Calculated properties

PET-OMat-S (machine-learned potential) run on Ni8Al (I4/mmm) finished: volume per atom = 11 Å3/atom
DFT-r2SCAN run on ZnPdAu6 (I4/mmm) finished: volume per atom = 17 Å3/atom
r2SCAN+U run on Cu1 F4 Ni1 (Cmmm, #65) finished: volume per atom = 11 Å3/atom
DFT-r2SCAN run on magnesiocoulsonite (MgV₂O₄), +0.8% axial strain in the [001] direction (remark: not the ground state) finished: volume per atom = 11 Å3/atom [experiment: unstrained MgV2O4 (Fd-3m): volume 10.66 Å³/atom (diffraction)]
DFT-r2SCAN run on chopinite Mg3(PO4)2 (P21/c) finished: volume per atom = 11 Å3/atom [experiment: volume 12.24 Å³/atom (296 K, diffraction)]
DFT-r2SCAN run on Hf1 Pt5 Zn4 (P4/mmm, #123) finished: volume per atom = 15 Å3/atom
DFT-r2SCAN run on Ba2 O6 Ru1 Zn1 (Fm3̄m, #225) finished: volume per atom = 13 Å3/atom
DFT-r2SCAN run on Nb1 O11 Ta3 Tl2 (C222₁, #20) finished: volume per atom = 13 Å3/atom